Computed values

HSE06 predicts that Mg<sub>2</sub>Zn<sub>2</sub>S<sub>3</sub>Te (Amm2) (at 4 GPa) has a theoretical minimum direct band gap of 2.071 eV.

sX-LDA gives In<sub>7</sub>P<sub>4</sub>As<sub>3</sub> (R3m) a theoretical minimum direct band gap of 0.434 eV.

RS-DDH gives B<sub>5</sub>N<sub>4</sub>As (I-4) (in the unit cell of B<sub>5</sub>N<sub>4</sub>P) a theoretical minimum direct band gap of 4.807 eV.

N12-SX predicts that GaAl<sub>4</sub>B<sub>3</sub>N<sub>8</sub> (P3m1) has a theoretical minimum direct band gap of 2.653 eV.

B3LYP gives monoclinic tungsten trioxide (P2<sub>1</sub>/c) (under uniaxial strain of -3% in the [100] direction) (remark: doubtful) a theoretical minimum direct band gap of 3.365 eV, a strain energy per atom of 3.044 meV/atom and a uniaxial stress (tension positive) of -0.666 GPa. Experiment gives unstrained WO3 (P21/c) a smallest direct gap of 3.5 eV (direct optical gap, photoelectrochemical).

r2SCAN+D3(BJ) predicts that AlPSiS (P3m1) has a theoretical minimum direct band gap of 2.321 eV.

PBEsol gives Ga<sub>2</sub>AlP<sub>2</sub>As (Imm2) a theoretical minimum direct band gap of 1.652 eV.

rev-vdW-DF2 gives LiNbOsSn (F-43m) a theoretical minimum direct band gap of 1.300 eV.

LDA gives a (1 0 0)-oriented surface of Tl<sub>5</sub>BiSe<sub>4</sub> (C2/m) (8.4 Å thick film) a theoretical minimum direct band gap of 0.515 eV.

mBJ gives wolframite-type magnesium tungstate (P2/c) (under uniaxial strain of +0.75% in the [100] direction) a theoretical minimum direct band gap of 4.580 eV. Measurements on unstrained MgWO4 (P2/c) find a band gap of 4.95 eV (77 K, excitation threshold of thermally stimulated luminescence).

r2SCANh gives C4H5NO3 (P212121) (at 4 GPa) a theoretical minimum direct band gap of 5.381 eV.

r2SCAN predicts that a (1 0 0)-oriented surface of CsRb<sub>2</sub>MgBr<sub>5</sub> (Immm) (10.5 Å thick film) has a theoretical minimum direct band gap of 4.046 eV.